| compound | space group | case | functional | remark | result | experimental value |
|---|---|---|---|---|---|---|
| RuAuZnSn | F-43m | - | PBEsol+DMFT | - | electronic heat capacity coefficient γ 10.084 mJ/(mol K²) | - |
| Ba6PdS5 | C2/m | - | r²SCAN+rVV10 | - | vibrational entropy (50 K) 78 J/(mol K); vibrational entropy (100 K) 206 J/(mol K); vibrational entropy (200 K) 385 J/(mol K); vibrational entropy (298 K) 498 J/(mol K); vibrational entropy (600 K) 703 J/(mol K); vibrational entropy (1000 K) 856 J/(mol K) | - |
| Y2NiCu2 | C2/m | - | r²SCAN | - | energy above hull 18 meV/atom; cohesive energy 4.41 eV/atom; states at Fermi level 0.58 per eV per atom; unenhanced Sommerfeld coefficient 6.85 mJ/(mol K²); density 6.35 g/cm³ | - |
| Gd4Zr3O12 | P-1 | - | r²SCAN | - | volume at 300 K 13.81 Å³/atom; density at 300 K 6.93 g/cm³; static bulk modulus 165 GPa; bulk modulus at 0 K 162 GPa; bulk modulus at 300 K 160 GPa; heat capacity at constant pressure at 300 K 382 J/(mol K) | - |
| silver nickel oxide (AgNiO₂) | C2/m | - | PBEsol+DMFT | - | electronic heat capacity coefficient γ 22.756 mJ/(mol K²) | - |
| MgPt₆Al₈ | R3̄ | - | r²SCAN | - | energy above hull 6 meV/atom; cohesive energy 5.35 eV/atom; states at Fermi level 0.21 per eV per atom; unenhanced Sommerfeld coefficient 7.3 mJ/(mol K²); density 9.66 g/cm³; formation energy with spin-orbit coupling -1.032 eV/atom | - |
| CaSc | P4/nmm | - | r²SCAN | - | energy above hull 132 meV/atom; cohesive energy 2.92 eV/atom; states at Fermi level 0.87 per eV per atom; unenhanced Sommerfeld coefficient 4.12 mJ/(mol K²); density 2.15 g/cm³ | - |
| FePt₃B₄ | Pmm2 | at the lattice parameters of FeNi₃B₄ | PBEsol+DMFT | - | electronic heat capacity coefficient γ 7.240 mJ/(mol K²) | - |
| PdAl₂ with silver occupying 3 out of 7 palladium sites and antimony occupying 4 out of 14 aluminum sites | - | - | r²SCAN | it fails the test of stability | volume change on forming from the elements 4.03 %; heat of formation -0.2763 eV/atom; energy above competing phases 0.2125 eV/atom | - |
| chalcopyrite copper indium selenide (CuInSe2) | - | - | r²SCAN | - | mean linear thermal expansion coefficient at 300 K 8.180 10⁻⁶/K; mean Grüneisen parameter at 300 K 0.929; heat capacity at constant pressure at 300 K 96.32 J/(mol K); entropy at 298.15 K 159.00 J/(mol K) | linear thermal expansion coefficient 6.6 10⁻⁶/K (chalcopyrite, 300 K), standard entropy 163 J/(mol K) (298 K, EMF) |
| Pu₂Pt₃Si₅ | Ibam | - | r²SCAN | - | energy above hull 0.0 meV/atom; cohesive energy 5.62 eV/atom; states at Fermi level 0.49 per eV per atom; unenhanced Sommerfeld coefficient 11.5 mJ/(mol K²); density 11.65 g/cm³; formation energy with spin-orbit coupling -0.918 eV/atom | - |
| La₆As₂P₃Se | C2/m | - | r²SCAN+rVV10 | - | energy above hull 4 meV/atom; cohesive energy 5.68 eV/atom; states at Fermi level 0.20 per eV per atom; unenhanced Sommerfeld coefficient 5.8 mJ/(mol K²); density 5.65 g/cm³ | - |
| Ba₄Sr₁₅La | P4/mmm | - | r²SCAN | - | energy above hull 25 meV/atom; cohesive energy 1.93 eV/atom; states at Fermi level 0.94 per eV per atom; unenhanced Sommerfeld coefficient 44.0 mJ/(mol K²); density 2.90 g/cm³ | - |
| SrNi₂Rh | R3m | - | r²SCAN | - | energy above hull 64 meV/atom; cohesive energy 4.20 eV/atom; states at Fermi level 0.87 per eV per atom; unenhanced Sommerfeld coefficient 8.24 mJ/(mol K²); density 6.48 g/cm³ | - |
| CaRhZnSi2 | I-4m2 | - | r²SCAN | - | energy above hull 61 meV/atom; cohesive energy 4.30 eV/atom; states at Fermi level 0.50 per eV per atom; unenhanced Sommerfeld coefficient 5.90 mJ/(mol K²); density 5.21 g/cm³ | - |
| HfPt₂Zn₃ | P6/mmm | - | r²SCAN | - | energy above hull 69 meV/atom; cohesive energy 4.34 eV/atom; states at Fermi level 0.56 per eV per atom; unenhanced Sommerfeld coefficient 7.98 mJ/(mol K²); density 13.35 g/cm³; formation energy with spin-orbit coupling -0.638 eV/atom | - |
| Ti2IrPd5 | Pbam | - | r²SCAN | - | energy above hull 32 meV/atom; cohesive energy 5.27 eV/atom; states at Fermi level 0.44 per eV per atom; unenhanced Sommerfeld coefficient 8.24 mJ/(mol K²); density 11.59 g/cm³; formation energy with spin-orbit coupling -0.643 eV/atom | - |
| Y₂Ni₄AlSi₃ | P4̄m2 | +0.8% biaxial strain parallel to (001) | PBEsol+DMFT | - | electronic heat capacity coefficient γ 14.62 mJ/(mol K²) | - |
| VNiRh6 | I4/mmm | - | r²SCAN | - | energy above hull 27 meV/atom; cohesive energy 5.44 eV/atom; states at Fermi level 1.11 per eV per atom; unenhanced Sommerfeld coefficient 20.96 mJ/(mol K²); density 11.44 g/cm³ | - |
| monoclinic nickel diphosphide (NiP2) | - | - | PET-OMAD-S (machine-learned potential) | - | lowest optical phonon at the zone centre (negative if imaginary) 122.3 cm⁻¹; mean linear thermal expansion coefficient at 300 K 3.095 10⁻⁶/K; mean Grüneisen parameter at 300 K 0.388; heat capacity at constant pressure at 300 K 62.01 J/(mol K); entropy at 298.15 K 63.66 J/(mol K) | standard entropy 73.3 J/(mol K) (298 K); NiP2 (cubic pyrite type, Pa-3): heat capacity 66.96 J/(mol K) (ceramic, 303.64 K, calorimetry with 4He cooling) |
| Sr3Pd3In | Cmcm | - | r²SCAN | - | energy above hull 26 meV/atom; cohesive energy 3.52 eV/atom; states at Fermi level 0.52 per eV per atom; unenhanced Sommerfeld coefficient 8.68 mJ/(mol K²); density 6.25 g/cm³ | - |
| LaAu₂(SO₄)₄ | C2/m | - | r²SCAN | - | vibrational entropy (50 K) 51 J/(mol K); vibrational entropy (100 K) 143 J/(mol K); vibrational entropy (200 K) 306 J/(mol K); vibrational entropy (298 K) 439 J/(mol K); vibrational entropy (600 K) 745 J/(mol K); vibrational entropy (1000 K) 1010 J/(mol K) | - |
| GeSn | Pmma | - | GGA-PBEsol | - | lowest optical phonon at the zone centre (negative if imaginary) 45.79 cm⁻¹; mean linear thermal expansion coefficient at 300 K 6.511 10⁻⁶/K; mean Grüneisen parameter at 300 K 0.727; heat capacity at constant pressure at 300 K 47.90 J/(mol K); entropy at 298.15 K 77.60 J/(mol K) | - |
| niobium(II) sulfide (NbS) | Cm | - | PBEsol+DMFT | - | electronic heat capacity coefficient γ 1.060 mJ/(mol K²) | - |
| CaRhB₄ | Cmmm | - | r²SCAN | - | energy above hull 101 meV/atom; cohesive energy 5.85 eV/atom; states at Fermi level 0.12 per eV per atom; unenhanced Sommerfeld coefficient 1.74 mJ/(mol K²); density 5.09 g/cm³ | - |
| Co₆AlGa | P4/mmm | superlattice with 1/1 periodicity | PBEsol+DMFT | - | electronic heat capacity coefficient γ 112.32 mJ/(mol K²) | - |
| Ba₃Nb₂TiO₉ | P3̄m1 | - | PBEsol+DMFT | - | electronic heat capacity coefficient γ 14.76 mJ/(mol K²) | - |
| BaPd₂Si₂ | Cmcm | - | r²SCAN | - | energy above hull 22 meV/atom; cohesive energy 4.66 eV/atom; states at Fermi level 0.27 per eV per atom; unenhanced Sommerfeld coefficient 3.15 mJ/(mol K²); density 5.97 g/cm³ | - |
| LiYPt2Ga2 | P-3m1 | - | r²SCAN | - | energy above hull 0.0 meV/atom; cohesive energy 4.78 eV/atom; states at Fermi level 0.41 per eV per atom; unenhanced Sommerfeld coefficient 5.76 mJ/(mol K²); density 9.91 g/cm³; formation energy with spin-orbit coupling -0.972 eV/atom | - |
| Y₈GeTe₃Se₃ | R3̄m | - | r²SCAN+rVV10 | - | energy above hull 64 meV/atom; cohesive energy 5.23 eV/atom; states at Fermi level 0.45 per eV per atom; unenhanced Sommerfeld coefficient 16.1 mJ/(mol K²); density 5.64 g/cm³; formation energy with spin-orbit coupling -1.594 eV/atom | - |
| trichromium dicarbide (Cr₃C₂) | Cmcm | - | PBEsol+DMFT | - | electronic heat capacity coefficient γ 9.870 mJ/(mol K²) | - |
| Ba₂NiReO₆ | Fm3̄m | - | r²SCAN+U | - | energy above hull 29 meV/atom; states at Fermi level 0.49 per eV per atom; unenhanced Sommerfeld coefficient 11.5 mJ/(mol K²); density 7.81 g/cm³; formation energy with spin-orbit coupling -2.402 eV/atom | - |